Crystal  Symmetry  Case  Theory  Remark  Result  experimental value
sphalerite (ZnS)  -  (001) biaxial strain, ε = +1%  PET-OMAD-S (machine-learned potential)  -  atomic volume 19.4 Å³ per atom  unstrained ZnS (F-43m): volume = 19.78 Å³/atom (diffraction)
O8 Te3  C2  -  r2SCAN+rVV10  -  rigidity modulus 72 GPa; elastic modulus 172 GPa  -
B1 Lu1 Mg1 O4  C2/m  -  DFT (PBE)  -  mass density 5.78 g/cm3; E_coh 6.39 eV atom⁻¹  -
LiIr2Zn  P-6m2  -  r2SCAN meta-GGA  -  mass density 13.89 g/cm3; E_coh 4.49 eV atom⁻¹; DOS at the Fermi level 0.833 per eV per atom  -
Cu1 O4 Rh1 Ti1  Imma  -  r2SCAN meta-GGA  -  mass density 6.10 g/cm3; E_coh 5.42 eV atom⁻¹  -
KAgO  I4/mmm  -  r2SCAN meta-GGA  without LO-TO splitting  highest phonon wavenumber at q = 0 (without LO–TO splitting) 502 1/cm  -
Ni2 Si2 Zr1  Fmmm  -  DFT-LDA  -  atomic volume 13.1 Å³ per atom  Ni2 Si2 Zr1 (I4/mmm): volume = 13.61 Å³/atom (diffraction)
Co2 Cu3 O8 Sc1  R-3m  -  r2SCAN meta-GGA  -  atomic volume 10.4 Å³ per atom  -
Pb1 Sb1 Te2  R-3m  -  r2SCAN meta-GGA  -  magnetization M 0.00 μB per atom  -
Pb2PoTe  P4/mmm  -  r2SCAN+rVV10  without LO-TO splitting  highest phonon wavenumber at q = 0 (without LO–TO splitting) 71 1/cm  -
Cs3NiO4  I-42m  -  r2SCAN+U  -  mass density 4.50 g/cm3; energy relative to competing phases 178 meV per atom  -
Al3 Ga1 Ni3 Si2  I-4m2  wavelength: 633, thickness: 10  PBE, from the optical spectrum  -  intraband plasma frequency 6.73 eV  -